Task: estimate the DFT-r2SCAN result for intermetallic VPd3 [No. 221].
Answer: constant-volume heat capacity (Cv, 50 K) 30.0 J/(mol K), constant-volume heat capacity (Cv, 100 K) 68.4 J/(mol K), constant-volume heat capacity (Cv, 200 K) 90.0 J/(mol K), constant-volume heat capacity (Cv, 298 K) 95.2 J/(mol K), constant-volume heat capacity (Cv, 600 K) 98.8 J/(mol K) and constant-volume heat capacity (Cv, 1000 K) 99.2 J/(mol K)

Q: What does DFT-r2SCAN give for zinc orthosilicate (Zn2SiO4) [No. 121]?
A: The constant-volume heat capacity (Cv, 50 K) is 20.3 J/(mol K), the constant-volume heat capacity (Cv, 100 K) is 52.5 J/(mol K), the constant-volume heat capacity (Cv, 200 K) is 95.9 J/(mol K), the constant-volume heat capacity (Cv, 298 K) is 122.5 J/(mol K), the constant-volume heat capacity (Cv, 600 K) is 156.1 J/(mol K) and the constant-volume heat capacity (Cv, 1000 K) is 167.3 J/(mol K).
When Zn2SiO4 (R-3) is measured, the heat capacity is 29.48 cal/(mol K) (single crystal, 298.15 K).

Task: estimate the r2SCAN+U result for SrNi4O8 [R-3m].
Answer: constant-volume heat capacity (Cv, 50 K) 25 J/(mol K), constant-volume heat capacity (Cv, 100 K) 68 J/(mol K), constant-volume heat capacity (Cv, 200 K) 165 J/(mol K), constant-volume heat capacity (Cv, 298 K) 229 J/(mol K), constant-volume heat capacity (Cv, 600 K) 295 J/(mol K) and constant-volume heat capacity (Cv, 1000 K) 313 J/(mol K)

Task: estimate the DFT-r2SCAN result for Ag2HgSiSeS3 [Cm].
Answer: constant-volume heat capacity (Cv, 50 K) 77.6 J/(mol K), constant-volume heat capacity (Cv, 100 K) 122.4 J/(mol K), constant-volume heat capacity (Cv, 200 K) 165.6 J/(mol K), constant-volume heat capacity (Cv, 298 K) 181.6 J/(mol K), constant-volume heat capacity (Cv, 600 K) 194.4 J/(mol K) and constant-volume heat capacity (Cv, 1000 K) 197.6 J/(mol K)

Task: estimate the DFT-r2SCAN result for Y3Cu3Sb4 (yttrium copper antimonide) [No. 220].
Answer: constant-volume heat capacity (Cv, 50 K) 93 J/(mol K), constant-volume heat capacity (Cv, 100 K) 184 J/(mol K), constant-volume heat capacity (Cv, 200 K) 230 J/(mol K), constant-volume heat capacity (Cv, 298 K) 240 J/(mol K), constant-volume heat capacity (Cv, 600 K) 247 J/(mol K) and constant-volume heat capacity (Cv, 1000 K) 249 J/(mol K)

Q: What does r2SCAN+U give for Ga2V2O7 (gallium vanadium oxide) [No. 15]?
A: The constant-volume heat capacity (Cv, 50 K) is 30 J/(mol K), the constant-volume heat capacity (Cv, 100 K) is 80 J/(mol K), the constant-volume heat capacity (Cv, 200 K) is 157 J/(mol K), the constant-volume heat capacity (Cv, 298 K) is 202 J/(mol K), the constant-volume heat capacity (Cv, 600 K) is 251 J/(mol K) and the constant-volume heat capacity (Cv, 1000 K) is 265 J/(mol K).

Task: estimate the r2SCAN+rVV10 result for 2H-molybdenum(IV) selenide (MoSe2).
Answer: constant-volume heat capacity (Cv, 50 K) 14.4 J/(mol K), constant-volume heat capacity (Cv, 100 K) 39.3 J/(mol K), constant-volume heat capacity (Cv, 200 K) 61.8 J/(mol K), constant-volume heat capacity (Cv, 298 K) 68.4 J/(mol K), constant-volume heat capacity (Cv, 600 K) 73.2 J/(mol K) and constant-volume heat capacity (Cv, 1000 K) 74.1 J/(mol K)
In experiments on it, the heat capacity is 68.61 J/(mol K) (298.15 K, adiabatic calorimetry).

Task: estimate the r2SCAN+rVV10 result for Cs2P2S6 [No. 71].
Answer: constant-volume heat capacity (Cv, 50 K) 87 J/(mol K), constant-volume heat capacity (Cv, 100 K) 140 J/(mol K), constant-volume heat capacity (Cv, 200 K) 192 J/(mol K), constant-volume heat capacity (Cv, 298 K) 216 J/(mol K), constant-volume heat capacity (Cv, 600 K) 239 J/(mol K) and constant-volume heat capacity (Cv, 1000 K) 246 J/(mol K)

Task: estimate the DFT-r2SCAN result for LaAgOSe [No. 129].
Answer: constant-volume heat capacity (Cv, 50 K) 38.0 J/(mol K), constant-volume heat capacity (Cv, 100 K) 64.8 J/(mol K), constant-volume heat capacity (Cv, 200 K) 85.2 J/(mol K), constant-volume heat capacity (Cv, 298 K) 92.0 J/(mol K), constant-volume heat capacity (Cv, 600 K) 97.6 J/(mol K) and constant-volume heat capacity (Cv, 1000 K) 98.8 J/(mol K)

Q: What does DFT-r2SCAN give for Cs2Zn3O4 (cesium zinc oxide) [No. 72]?
A: The constant-volume heat capacity (Cv, 50 K) is 62.1 J/(mol K), the constant-volume heat capacity (Cv, 100 K) is 112.5 J/(mol K), the constant-volume heat capacity (Cv, 200 K) is 170.1 J/(mol K), the constant-volume heat capacity (Cv, 298 K) is 194.4 J/(mol K), the constant-volume heat capacity (Cv, 600 K) is 216.0 J/(mol K) and the constant-volume heat capacity (Cv, 1000 K) is 221.4 J/(mol K).

Q: What does DFT-r2SCAN give for pyrite-type ruthenium(IV) sulfide (RuS2)?
A: The constant-volume heat capacity (Cv, 50 K) is 4.2 J/(mol K), the constant-volume heat capacity (Cv, 100 K) is 21.9 J/(mol K), the constant-volume heat capacity (Cv, 200 K) is 50.4 J/(mol K), the constant-volume heat capacity (Cv, 298 K) is 61.8 J/(mol K), the constant-volume heat capacity (Cv, 600 K) is 71.4 J/(mol K) and the constant-volume heat capacity (Cv, 1000 K) is 73.5 J/(mol K).
Measurements on it find a heat capacity of 60.81 J/(mol K) (powder, 298.15 K, adiabatic calorimetry).

Task: estimate the DFT-r2SCAN result for beta-sodium disulphide (Na2S2).
Answer: constant-volume heat capacity (Cv, 50 K) 27.2 J/(mol K), constant-volume heat capacity (Cv, 100 K) 62.0 J/(mol K), constant-volume heat capacity (Cv, 200 K) 85.6 J/(mol K), constant-volume heat capacity (Cv, 298 K) 92.8 J/(mol K), constant-volume heat capacity (Cv, 600 K) 98.0 J/(mol K) and constant-volume heat capacity (Cv, 1000 K) 99.2 J/(mol K)

Task: estimate the DFT-r2SCAN result for Sc4In2O9 (scandium indium oxide) [No. 165].
Answer: constant-volume heat capacity (Cv, 50 K) 28 J/(mol K), constant-volume heat capacity (Cv, 100 K) 102 J/(mol K), constant-volume heat capacity (Cv, 200 K) 226 J/(mol K), constant-volume heat capacity (Cv, 298 K) 290 J/(mol K), constant-volume heat capacity (Cv, 600 K) 350 J/(mol K) and constant-volume heat capacity (Cv, 1000 K) 364 J/(mol K)

Q: What does DFT-r2SCAN give for RbCrUO6(OH)·H2O [P21/c]?
A: The constant-volume heat capacity (Cv, 50 K) is 67 J/(mol K), the constant-volume heat capacity (Cv, 100 K) is 127 J/(mol K), the constant-volume heat capacity (Cv, 200 K) is 196 J/(mol K), the constant-volume heat capacity (Cv, 298 K) is 237 J/(mol K), the constant-volume heat capacity (Cv, 600 K) is 290 J/(mol K) and the constant-volume heat capacity (Cv, 1000 K) is 314 J/(mol K).

Q: What does r2SCAN+rVV10 give for BaSrAuSb (barium strontium gold antimonide) [No. 216]?
A: The constant-volume heat capacity (Cv, 50 K) is 67.6 J/(mol K), the constant-volume heat capacity (Cv, 100 K) is 89.2 J/(mol K), the constant-volume heat capacity (Cv, 200 K) is 96.8 J/(mol K), the constant-volume heat capacity (Cv, 298 K) is 98.4 J/(mol K), the constant-volume heat capacity (Cv, 600 K) is 99.6 J/(mol K) and the constant-volume heat capacity (Cv, 1000 K) is 99.6 J/(mol K).

Q: What does DFT-r2SCAN give for GeV4Se4S4 [No. 216]?
A: The constant-volume heat capacity (Cv, 50 K) is 64 J/(mol K), the constant-volume heat capacity (Cv, 100 K) is 168 J/(mol K), the constant-volume heat capacity (Cv, 200 K) is 263 J/(mol K), the constant-volume heat capacity (Cv, 298 K) is 292 J/(mol K), the constant-volume heat capacity (Cv, 600 K) is 316 J/(mol K) and the constant-volume heat capacity (Cv, 1000 K) is 321 J/(mol K).